The measured first ionization energy of Nb is 6.76 eV.

The element Mo has a first ionization energy of 7.09 eV.

The measured first ionization energy of Tc is 7.12 eV.

In the gas phase, Ru has a first ionization energy of 7.36 eV as a free atom.